DFT results

Within r²SCAN, CaGa4Pd6 [P-6m2] is found to have a mean atomic volume of 16.3 Å³/atom.
Mo3W [P4/mmm] was studied in r²SCAN, where its unscreened free-carrier plasma energy ħω_p equals 7.42 eV, its smallest eigenvalue of the unscreened plasma frequency tensor equals 7.32 eV, its lowest plasmon excitation energy equals 10.90 eV, its αs (opaque sample) equals 35 %, its visible light transmittance of a 10 nm film equals 15 % and its energy width ΔE of the hyperbolic window equals 0.00 eV.
Ge3SbTe5Tl(11-20) surface [R3m] was studied in HSE06, as a correction to r²SCAN+rVV10 (remark: a learned potential puts a cut that couldn't be used 0.15 J/m² lower), where its surface HSE06 ionisation potential (IP) for the lowest-energy facet equals 4.60 eV and its surface HSE06 electron affinity equals 4.02 eV.
vaterite CCaO3 [C2/c] was studied in r²SCAN, where its mean atomic volume equals 12.5 Å³/atom. As measured, CCaO3 (C2/c) has a volume of 12.03 Å³/atom (diffraction).